Ti5CN4 (space group Immm, No. 71); DFT (r2SCAN); ⟨V_Bader⟩(Ti): 7.7 Å3; ⟨V_Bader⟩(C): 12.1 Å3; ⟨V_Bader⟩(N): 11.4 Å3
Cr4ZnGaC2 (space group P-6m2); DFT (r2SCAN); σ_abs/V for a small spherical nanoparticle in water at λ = 400–700 nm: 15 μm²/μm³; σ_abs/V for a small spherical nanoparticle in water at λ = 700–1350 nm: 4.1 μm²/μm³
Mo6LaTe8 (space group R-3, No. 148); r2SCAN+rVV10; V/N: 25 Å³ per atom
Rb3HTe (space group Pm-3m); r2SCAN+rVV10; V/N: 34 Å³ per atom
Zr5Ge2 (space group C2/c); hybrid DFT (HSE06); calculated bandgap: 0.0 eV
VAg5O4F2 (space group Amm2, No. 38); DFT (r2SCAN); hull distance: 24 meV/atom; cohesive energy of the solid: 3.88 eV/atom; ρ_calc: 6.69 g/cm³
RhAgF6 (space group Fm-3m, No. 225); r2SCAN + SOC; Ag orbital moment for magnetization along [1 −1 −1]: 0.020 Bohr magnetons; Rh orbital moment for magnetization along [1 −1 −1]: 0.060 Bohr magnetons; F orbital moment for magnetization along [1 −1 −1]: 0.005 Bohr magnetons; Ag orbital moment for magnetization along [110]: 0.036 Bohr magnetons; Rh orbital moment for magnetization along [110]: 0.153 Bohr magnetons; F orbital moment for magnetization along [110]: 0.012 Bohr magnetons
In6PtK(102) surface (space group P4/mmm, No. 123); DFT (r2SCAN); E_surf: 0.6 J m⁻²
C20H16Cl2O4 (space group P-1); r2SCAN+rVV10; V/N: 10 Å³ per atom [experiment: volume = 10.60 Å³/atom (296 K, diffraction)]
Pb6S5Te (space group P2/m, No. 10), Bi at the Te position (Bi_Te), 1 of 4 replaced; DFT-PBEsol (remark: doubtful); energy of substitution: 1.5 eV
TiO2 (100) (P4_2/mnm)/Zn2V2O7 (110) (C2/m) stack, fit 2; r2SCAN+rVV10 with HSE06 band edges; Ev(TiO2) - Ev(Zn2V2O7): 0.101 eV; Ec(TiO2) - Ec(Zn2V2O7): 0.0243 eV
Ga3IrCo2Zr3 (space group P-62m, No. 189); DFT (r2SCAN); largest on-site spin moment (sphere-integrated): 1.05 Bohr magnetons; average spin splitting in the highest 1 eV of occupied states: 0.013 eV; average spin splitting in the lowest 1 eV of unoccupied states: 0.006 eV; max. current spin polarization P_max: 0.0 %; energy by which the best altermagnetic configuration is favored over the best non-altermagnetic one: 14 meV per magnetic atom
InAs (space group P6_3/mmc, No. 194); DFT-PBEsol; electronic DOS in a window of about ±0.2 eV centered on the Fermi energy: 0.387 states/eV per atom; mean Fermi velocity ⟨vF⟩: 7.624 10⁵ m/s
L12 PdAu3 (space group Pm-3m); BLYP; ΔEf: -0.1 eV/atom [experiment: PdAu3 (alloy, Fm-3m): formation enthalpy = -32 kJ/mol (298 K, direct reaction calorimetry)]
RhTeAt (space group C2/m, No. 12); r2SCAN+rVV10; number of 6p electrons per astatine atom in filled states: 5.1; occupied At 6p band centre relative to the VBM: -3.32 eV
Ag4Se (space group I4/m, No. 87); DFT (r2SCAN); maximum ρλ over the transport axes: 55.2 ×10⁻¹⁶ Ω m²
AlIrTiMg (space group F-43m, No. 216); B3LYP; calculated Eg (direct): 2.250 eV
Mo13Ti3 (space group C2/m, No. 12); r2SCAN+rVV10; ratio of the two largest principal plasma energies (smaller/larger): 0.91; solar absorptance of a flat surface: 33 %; daylight transmittance at a film thickness of 10 nm: 14 %; plasmonic FOM (−Re ε/Im ε) at 633 nm: 0.06; R at 633 nm: 61 %; polarization-dependent reflectance difference (633 nm): 2 points
RhZr4 (space group Cc, No. 9); DFT (r2SCAN); electric field gradient (EFG) Vzz at rhodium nuclei: 2.84 ×10²¹ V/m²; EFG asymmetry parameter η at the Rh site: 0.20
MgCdTe2 (space group I-42d), Te 3d core level, reference: NiTe2, in space group 164; DFT (r2SCAN); core-level-to-VBM binding energy difference: 571.73 eV; core-level shift: -0.89 eV; initial-state core-level shift: -2.06 eV; screening contribution to ΔEB: 1.17 eV
Cu5Rh4 (space group I4/mmm, No. 139), neutral N in an interstitial position (N_i), Rh-rich limit, 27-atom supercell; DFT-PBEsol; energy of formation: 0.9 eV
NiO2 (space group R-3m, No. 166); Meep, on r2SCAN+U with the gap of HSE06; wire-grid extinction ratio (ER) at λ = 365 nm: 22.9 dB; WGP transmittance at 365 nm: 61 %
MoCo3TeO8 (space group P2_12_12, No. 18); r2SCAN+U+rVV10; maximum magnetic moment on an individual atom: 2.57 Bohr magnetons; magnetization: 0.00 T; energy of the lowest non-ferromagnetic order relative to the ferromagnetic state: -40 meV per magnetic atom
BiOCl (001) (P4/nmm)/DyCl3 (001) (Cmcm) stack; r2SCAN+rVV10 with HSE06 band edges (remark: 4f levels left out); Ev(BiOCl) - Ev(DyCl3): 0.511 eV; Ec(BiOCl) - Ec(DyCl3): -0.911 eV